Simulation summary

At the r2SCAN meta-GGA level, Mo₂Fe₃Si (No. 194) shows an intensity reflection coefficient at 450 nm of 54 %, an intensity reflection coefficient at 550 nm of 57 %, an intensity reflection coefficient at 633 nm of 60 % and an intensity reflection coefficient at 650 nm of 61 %. According to r²SCAN+U, Mn₂Te₃O₈ (No. 15) has a 11 component of the elastic stiffness tensor in Voigt notation of 76.3 GPa, a 12 component of the elastic stiffness tensor in Voigt notation of 26.0 GPa, a 13 component of the elastic stiffness tensor in Voigt notation of 26.8 GPa, a 22 component of the elastic stiffness tensor in Voigt notation of 89.1 GPa, a 23 component of the elastic stiffness tensor in Voigt notation of 19.0 GPa and a 33 component of the elastic stiffness tensor in Voigt notation of 82.5 GPa. According to r2SCAN meta-GGA, Y₃Sc₂S₇ (No. 8) has an ε2 at 0.5 eV excluding the intraband (Drude) term of 0.62, an ε2 at 0.75 eV excluding the intraband (Drude) term of 2.5, an ε2 at 1 eV excluding the intraband (Drude) term of 4.6, an ε2 at 1.25 eV excluding the intraband (Drude) term of 4.4, an ε2 at 1.5 eV excluding the intraband (Drude) term of 2.8 and an ε2 at 2 eV excluding the intraband (Drude) term of 0.74. At the HSE06 hybrid DFT level, RbKNaBi (No. 186) shows a computed direct gap Eg^dir of 0.39 eV and a computed fundamental gap including spin–orbit effects of 0.00 eV. At the r2SCAN meta-GGA level, Ni₂₁Ga₇B (No. 148) shows a calculated density of 9.05 g/cc, an energy relative to competing phases of 10 meV/atom, a crystal binding energy relative to isolated atoms of 4.53 eV per atom and a density of states at the Fermi level of 0.64 per eV per atom. According to r2SCAN meta-GGA, ZrRuRhIn (No. 216) has a 11 component of the elastic stiffness tensor in Voigt notation of 308 GPa, a 12 component of the elastic stiffness tensor in Voigt notation of 132 GPa and a 44 component of the elastic stiffness tensor in Voigt notation of 100 GPa. According to DD-RSH-CAM, Cuᵢ in Cu₄Zr₇S₁₆ (No. 160) has a trap level Et − Ev (0/+1) of 1.32 eV and a trap depth Ec − Et (0/+1) of 0.00 eV. At the DFT (PBEsol) level, V₆WSn (No. 200) shows a volume of 14.2 Å3/atom. At the r²SCAN+rVV10 level, C7H9Br4NTi (Aea2) shows a Bader volume averaged over N sites of 12.1 Å3, a Bader volume averaged over H sites of 6.4 Å3, a Bader volume averaged over Ti sites of 9.3 Å3, a Bader volume averaged over C sites of 10.2 Å3 and a Bader volume averaged over Br sites of 38.7 Å3. At the r2SCAN meta-GGA level, Ce3NiSi3 (Imm2) shows an avg. Bader charge (Ce) of 1.30 e, an avg. Bader charge (Ni) of -0.86 e and an avg. Bader charge (Si) of -1.01 e. According to MACE-MPA-0 (machine-learned potential), CoSi (Pnma) (+2.4% biaxial strain in the (001) plane) has a volume of 11.9 Å3/atom. At the r2SCAN meta-GGA level, SiC (silicon carbide) (No. 156) shows an electron Fröhlich parameter αe of 0.342, an Eb (electron polaron) of 42 meV, a polaron effective mass m*p (electron) of 0.39 m_e and an average LO phonon energy of 121 meV. According to MACE-MPA-0 (machine-learned potential), Mo2RhCo (P4/mmm) has a bulk modulus K of 261 GPa. According to WC, La₃Au₃Sb₂AsH₃ (No. 146) (remark: doubtful: it includes the strain energy of another functional's geometry) has a mixing energy relative to LaAuAsH and LaAuSbH in the P3m1 structure of 2.753 meV/atom. According to HSE06 hybrid DFT, the (101̄0) facet of wurtzite magnesium selenide (No. 186) (MgSe termination above MgSe, from the bulk band edges) has a surface electron affinity of 3.23 eV. At the r2SCAN meta-GGA level, La₃ZnAl₃Ge₂ (No. 189) shows a shear modulus of 26.2 GPa, a modulus of elasticity of 69.8 GPa, a Poisson's ratio σ of 0.34, a calculated density of 5.68 g/cc, a bulk modulus of elasticity of 69.9 GPa and a universal anisotropy index A^U of 6.1. At the r2SCAN meta-GGA level, the (0001) surface of Sr3GaN3 (P63/m) (ending in Sr3GaN3 over Sr3GaN3) shows a γ_surf of 0.60 J/m2. According to DFT (PBEsol), LaAuAgGe₂ (No. 119) has an electronic density of states near the Fermi level (within about 0.2 eV) of 0.270 states/eV per atom, a G_Hill of 46.16 GPa, a Young's modulus (Voigt–Reuss–Hill average) of 120.0 GPa, a C11 of 157.9 GPa, a C12 of 52.52 GPa and a C13 of 81.45 GPa. According to r2SCAN meta-GGA, L12 Ni₃Sn ((001) plane strained biaxially by +3%, remaining dimensions unchanged) has an electronic density of states near the Fermi level (within about 0.2 eV) of 0.701 states/eV per atom, a Fermi-surface average of vF of 1.441 10⁵ m/s, a strain energy of 26.64 meV/atom and a mean in-plane stress (negative in compression) of 10.51 GPa. According to DFT (PBEsol), HgMg₃S₄ (No. 160) (remark: without LO-TO splitting) has an ω_max(Γ) of 385 1/cm. According to HSE06 hybrid DFT, Cr₃PtN (No. 115) has an electronic density of states near the Fermi level (within about 0.4 eV) of 0.373 states/eV per atom and a maximum atom-resolved spin moment of 2.614 μ_B. At the r2SCAN meta-GGA level, the (101̄1) facet of NiAs-type manganese antimonide (No. 194) shows a work function φ of 4.06 eV. At the r2SCAN meta-GGA level, LaY₃V₄O₁₆ (No. 21) shows a splitting of the top two valence bands of 0.01 eV. At the an independent-particle absorption spectrum (r²SCAN, shifted to HSE06's gap) level, W₁₃Mo₁₂Se₂₄S₂₆ (No. 174) (gap: HSE06, wavelength: 589, thickness: 500) shows a computed energy of the absorption threshold above the fundamental gap of 0.60 eV, a refractive index at 589 nm of 4.20 and a double refraction for 589 nm light of 1.409. According to r2SCAN meta-GGA, RhPdSn₂ (No. 26) has a Fermi-level DOS projected onto Rh 4d orbitals (per eV per Rh atom) of 0.36, a Fermi-level DOS projected onto Pd 4d orbitals (per eV per Pd atom) of 0.14, a Fermi-level DOS projected onto Sn 5s orbitals (per eV per Sn atom) of 0.050 and a Fermi-level DOS projected onto Sn 5p orbitals (per eV per Sn atom) of 0.29. According to r²SCAN + SOC, Ca₂PtO₄ (No. 65) has an undoped Seebeck coefficient at 900 K of 74 uV/K. According to r2SCAN meta-GGA, CaU₂Si₂O₁₀(OH)₂·5H₂O (No. 4) has a r²SCAN bandgap excluding SOC of 2.37 eV. At the r²SCAN+rVV10 level, C20H16Br2 (P-1) shows a bulk-to-shear modulus ratio of 2.48, a longitudinal sound velocity of 3.19 km s⁻¹, a shear wave velocity of 1.63 km s⁻¹, a mean sound speed of 1.83 km s⁻¹, a Debye characteristic temperature of 251 K and a minimum lattice thermal conductivity of 0.77 W m⁻¹ K⁻¹. At the r2SCAN meta-GGA level, LiNdGeO₄ (No. 60) (for T = 600 K) shows a lattice thermal conductivity along the a axis of 2.8 W m⁻¹ K⁻¹, a κ_lat (b axis) of 2.2 W m⁻¹ K⁻¹ and a c-axis lattice thermal conductivity of 2.4 W m⁻¹ K⁻¹. According to r2SCAN meta-GGA, TaNb4B6 (Cmmm) has an ε2 at 0.5 eV excluding the intraband (Drude) term of 74, an ε2 at 0.75 eV excluding the intraband (Drude) term of 44, an ε2 at 1 eV excluding the intraband (Drude) term of 32, an ε2 at 1.25 eV excluding the intraband (Drude) term of 27, an ε2 at 1.5 eV excluding the intraband (Drude) term of 24 and an ε2 at 2 eV excluding the intraband (Drude) term of 19. At the r2SCAN meta-GGA level, Ca₄IrO₆ (No. 167) shows a volume of 12.7 Å3/atom. In experiments on it, the volume is 12.59 Å³/atom (293 K, diffraction). At the r2SCAN meta-GGA level, CaYZnAl (No. 99) shows a 11 component of the elastic stiffness tensor in Voigt notation of 73.3 GPa, a 12 component of the elastic stiffness tensor in Voigt notation of 32.8 GPa, a 13 component of the elastic stiffness tensor in Voigt notation of 39.0 GPa, a 33 component of the elastic stiffness tensor in Voigt notation of 74.8 GPa, a 44 component of the elastic stiffness tensor in Voigt notation of 47.8 GPa and a 66 component of the elastic stiffness tensor in Voigt notation of 52.7 GPa.